Simulation summary

Compound	Symmetry	Functional	Remark	ΔH_f [eV per atom]	expt.
FeSiO3 (ferrous metasilicate)	C2/c	r2SCAN+U	-	-2.5	FeSiO3 (phase not stated): formation enthalpy = -276 kcal/mol (298 K)
Si2 Ti1 V1	Pmc21	PET-OMat-S (machine-learned potential)	-	-0.6	-
Al6 Au12 Ba1	R-3m	DFT-r2SCAN	-	-0.4	-
Ca1 F6 Hg1 Sr1	Imm2	SevenNet-l3i5 (machine-learned potential)	-	-3.1	-
Al2 As3 Ga1	R3	optB88-vdW	-	-0.5	-
Al2Te3 (aluminum telluride)	P61	DFT-r2SCAN	-	-0.5	Al2Te3 (phase not stated): formation enthalpy = -78 kcal/mol (298 K, combustion microbomb calorimetry)
Nb5 S2	I4/mmm	mBEEF	doubtful: it includes the strain energy of another functional's geometry	-0.6	-
Au1 Rh1 Sr2	P21/m	DFT-r2SCAN	-	-0.5	-
Sr2GaO3Br	P4/nmm	r2SCAN+rVV10	-	-2.7	-
delafossite copper scandium oxide	R-3m	r2SCANh	-	-2.6	-
C3 F2 K1 Sc2 Zr2	R-3m	r2SCAN+rVV10	-	-1.8	-
Ba3 Ge2 Hg4	C2/m	DFT-r2SCAN	-	-0.6	-
Mo5 V1 W2	I4/mmm	DFT-r2SCAN	-	-0.1	-
Eu2 H3 I1	P-3m1	DFT-r2SCAN	-	-1.0	-
B2 Nb2 Ti1	P4/mbm	DFT-r2SCAN	-	-0.7	-
Ca4CuAg3	Pmm2	DFT-r2SCAN	-	-0.2	-
matlockite-type lanthanum oxychloride	-	DFT-HSE06	-	-3.3	formation enthalpy = -1028 kJ/mol (powder, 298 K, oxide melt drop solution calorimetry)
Pd3 Sb4 Zr3	I-43d	DFT-r2SCAN	-	-0.8	-
Ga1 K1 Te2	I-42d	r2SCANh	-	-0.8	-
HfZr2Al	P4/mmm	optPBE-vdW	-	-0.3	-
Hg2Ge2P3Sb	C2	mBEEF	-	0.1	-
TiP-type molybdenum monocarbide	-	DFT-HSE06	-	0.1	MoC (simple hexagonal, P-6m2): formation enthalpy = -8.4 kJ/mol (298 K)
CaPtAl4	Cmcm	DFT-r2SCAN	-	-0.7	-
Ca1 Pd1 Y1 Zn1	Amm2	DFT-r2SCAN	-	-0.6	-